Simulation summary

Task: estimate the r²SCAN result for orthorhombic GdRe4Si2 in #58.
Answer: isochoric molar heat capacity at 50 K 41.3 J/(mol K), isochoric molar heat capacity at 100 K 95.9 J/(mol K), isochoric molar heat capacity at 200 K 141.4 J/(mol K), isochoric molar heat capacity at 298 K 157.5 J/(mol K), isochoric molar heat capacity at 600 K 170.1 J/(mol K) and isochoric molar heat capacity at 1000 K 172.9 J/(mol K)

Task: estimate the r²SCAN result for tetragonal Hf2WSi2 in #127.
Answer: distance to the convex hull 0.0 meV atom⁻¹, cohesion energy 6.75 eV atom⁻¹, Fermi-level density of states 0.25 per eV per atom, unrenormalized Sommerfeld coefficient γ0 2.90 mJ/(mol K²), D_calc 12.01 g/cm3 and spin-orbit-corrected formation energy per atom -0.750 eV atom⁻¹

Task: estimate the r²SCAN result for tetragonal Fe2Ni9Pd in #123.
Answer: distance to the convex hull 24 meV atom⁻¹, cohesion energy 4.68 eV atom⁻¹, Fermi-level density of states 0.69 per eV per atom, unrenormalized Sommerfeld coefficient γ0 19.7 mJ/(mol K²) and D_calc 9.28 g/cm3

Task: estimate the PBEsol+DMFT result for Co2Pt2Ni3 in C2/m.
Answer: Sommerfeld coefficient 107.31 mJ/(mol K²)

Q: What does r²SCAN, quasi-harmonic to first order, at constant pressure, with the electrons' part, if any give for monoclinic LaNbO4 in #14?
A: The CP (r²SCAN, T = 300 K) is 118.8 J/(mol K).

Task: estimate the r²SCAN result for Mg4RhCu in I422.
Answer: distance to the convex hull 0.0 meV atom⁻¹, cohesion energy 2.98 eV atom⁻¹, Fermi-level density of states 0.19 per eV per atom, unrenormalized Sommerfeld coefficient γ0 2.70 mJ/(mol K²) and D_calc 4.07 g/cm3

Q: What does PBEsol+DMFT give for SrMoO3 in Imma (+1.6% biaxial strain in the (001) plane, other dimensions held)?
A: The Sommerfeld coefficient is 7.650 mJ/(mol K²).
Experiment gives SrMoO3 (Imma) a Sommerfeld coefficient of 7.9 mJ/(mol K²) (roughly, from the heat capacity, on single crystals).

Q: What does r²SCAN give for tetragonal Zr2MoNi in #123?
A: The distance to the convex hull is 94 meV atom⁻¹, the cohesion energy is 5.60 eV atom⁻¹, the Fermi-level density of states is 0.82 per eV per atom, the unrenormalized Sommerfeld coefficient γ0 is 7.72 mJ/(mol K²) and the D_calc is 8.01 g/cm3.

Task: estimate the r²SCAN result for sillenite Bi12O16(PO4).
Answer: distance to the convex hull 19 meV atom⁻¹, cohesion energy 4.07 eV atom⁻¹, Fermi-level density of states 0.17 per eV per atom, unrenormalized Sommerfeld coefficient γ0 13.5 mJ/(mol K²), D_calc 8.89 g/cm3 and spin-orbit-corrected formation energy per atom -1.273 eV atom⁻¹

Task: estimate the r²SCAN result for tetragonal La2ScMg in #99.
Answer: distance to the convex hull 63 meV atom⁻¹, cohesion energy 3.41 eV atom⁻¹, Fermi-level density of states 0.97 per eV per atom, unrenormalized Sommerfeld coefficient γ0 9.16 mJ/(mol K²) and D_calc 4.65 g/cm3

Q: What does r²SCAN give for hexagonal Mn4InC2As in #187?
A: The distance to the convex hull is 126 meV atom⁻¹, the cohesion energy is 4.24 eV atom⁻¹, the Fermi-level density of states is 0.16 per eV per atom, the unrenormalized Sommerfeld coefficient γ0 is 2.96 mJ/(mol K²) and the D_calc is 7.42 g/cm3.

Task: estimate the r²SCAN, harmonic result for tetragonal Mg2Zn3TeS4 in #119.
Answer: DFT-r2SCAN zero point energy 38.2 meV atom⁻¹ and harmonic vibrational entropy at 298 K from r2SCAN 309 J/(mol K)

Task: estimate the r²SCAN result for tetragonal Ca6As3O2 in #139.
Answer: distance to the convex hull 81 meV atom⁻¹, cohesion energy 4.42 eV atom⁻¹, Fermi-level density of states 0.43 per eV per atom, unrenormalized Sommerfeld coefficient γ0 11.0 mJ/(mol K²) and D_calc 3.35 g/cm3

Q: What does PET-OMAD-S (machine-learned potential) give for tetragonal Al2SiS in #122?
A: The lowest zone-centre optic mode frequency (negative when imaginary) is 113.4 1/cm, the direction-averaged CLTE at 300 K is 3.832 10⁻⁶/K, the average Grüneisen parameter at 300 K is 0.462, the isobaric heat capacity Cp at T = 300 K is 85.24 J/(mol K) and the S(298.15 K) is 96.64 J/(mol K).

Q: What does PBEsol+DMFT give for Mg2RhIn in Cmcm (+3.6% shear strain between [001] and [010])?
A: The Sommerfeld coefficient is 4.432 mJ/(mol K²).

Task: estimate the r²SCAN result for amorphous cobalt-boron (72 at.% Co and 28 at.% B) (remark: a learned potential made the glass).
Answer: vibrational entropy at 300 K 2.81 k_B per atom and ZPE 53.5 meV atom⁻¹